DFT results

lithium thallium osmium oxide (LiTlOs2O8) (C2/m, #12) | r²SCAN | states at Fermi level with spin-orbit coupling 0.06 per eV per atom
AgPO4 (C2/c, #15) | r²SCAN | nearest neighbours (P–O) 1.54 Å | nearest neighbours (Ag–O) 1.99 Å
Ni5PdS8 (F-43m) | r²SCAN | states at the Fermi level per eV per atom of its element (Ni 3d) 0.45 | states at the Fermi level per eV per atom of its element (Pd 4d) 0.39 | states at the Fermi level per eV per atom of its element (S 3p) 0.35
alpha-Si3N4 (P31c), Li on Si's site, site 6c at 0.08 0.51 0 | HSE06 | transition level above valence band (0/-1) 0.99 eV | transition level below conduction band (0/-1) 5.15 eV | transition level above valence band (-1/-3) 2.70 eV | transition level below conduction band (-1/-3) 3.44 eV
Pb2YSbO6 (C2/c) | r²SCAN | rms displacement at 298 K (Pb, a) 0.106 Å | rms displacement at 298 K (Pb, b) 0.096 Å | rms displacement at 298 K (Pb, c) 0.098 Å | rms displacement at 298 K (Y, a) 0.071 Å | rms displacement at 298 K (Y, b) 0.071 Å | rms displacement at 298 K (Y, c) 0.069 Å
TiRuW2N4 (Amm2) | r2SCAN+SOC | volume 10.1 Å³ per atom
intermetallic NiTaNb2W4 (C2/m, #12) | PBEsol | density of states within about 0.2 eV of the Fermi level 0.808 states/eV per atom
strontium copper germanide (Sr2CuGe2) (C2/m, #12) | r²SCAN | reflectance (450 nm) 39 % | reflectance (550 nm) 44 % | reflectance (633 nm) 40 % | reflectance (650 nm) 40 %
TaVGa (Imma) | BEEF-vdW | density of states within about 0.4 eV of the Fermi level 0.764 states/eV per atom
I4mm Pb2ZrTiO6(110) [perovskite (100)] on Cmcm Sr2Ta2O7(010), fit 2 | r2SCAN+rVV10 | work of separation 1.26 J/m² | shortest distance across 2.11 Å | interface dipole 0.129 eV
lanthanum copper titanium sulfide (La2CuTiS5) (Cmc2_1, #36), at 300 kelvin | r²SCAN | lattice thermal conductivity within one 100 nm grain (a) 2.9 W/(m K) | lattice thermal conductivity within one 100 nm grain (b) 1.3 W/(m K) | lattice thermal conductivity within one 100 nm grain (c) 1.5 W/(m K)
Cs3InO3 (P21/c) | r²SCAN | density 5.27 g/cm³ | energy above competing phases -21 meV/atom | cohesive energy 3.37 eV/atom
intermetallic TiCo2Al2 (R3m, #160), (11-20) surface plane, 5.5 Å thin film | PBEsol | work function 3.82 eV
m-HfO2 | CHGNet 0.3.0 (machine-learned potential) | volume 11.7 Å³ per atom [expt.: volume 11.53 Å³/atom (diffraction)]
yttrium chromium molybdenum nitride (YCrMoN4) (Pnma, #62) | r²SCAN | largest atomic moment 2.43 μB | magnetisation 0.00 T | lead of parallel spins over the best other order -10 meV per magnetic atom
F-43m CdSe(100)/I-42d CdSnAs2(100) stack, coincidence cell 3 | HSE06 (remark: not checked against measurements) | valence offset (film less substrate) -1.28 eV | conduction offset (film less substrate) -0.08 eV
h-Fe3O4 (Cmcm, #63) | PBEsol+DMFT at 600 K | magnetic ions' share of the states at the poorer edge of the gap by DMFT, taken as 0 if there is no gap or a wide band sets it 29 %
SrLaMnFeO6 (R3, #146) | r2SCAN+U | energy of formation -2.72 eV per atom
CaAu2Al2 (P4/nmm) | r²SCAN | nearest neighbours (Au–Al) 2.51 Å | nearest neighbours (Ca–Au) 3.33 Å
intermetallic U2Co3Al (P6_3/mmc, #194) | SevenNet-0 (machine-learned potential) | volume 14.5 Å³ per atom
Ti2Cd (I4/mmm) | r²SCAN | elastic constant (C11) 206 GPa | elastic constant (C12) 32.8 GPa | elastic constant (C13) 63.0 GPa | elastic constant (C33) 162 GPa | elastic constant (C44) 70.8 GPa | elastic constant (C66) 4.6 GPa
yttrium hafnium zirconium antimonide (Y2HfZrSb2) (Immm, #71) | HSE12s | density of states within about 0.4 eV of the Fermi level 0.804 states/eV per atom | energy of mixing from YZrSb and YHfSb in the I4/mmm structure -2.668 meV/atom
intermetallic MgPtNiIn (F-43m, #216) | rSCAN | volume 15.6 Å³ per atom
rubidium copper antimonide (Rb5CuSb2) (R-3m, #166) | HSE06 | calculated band gap 1.39 eV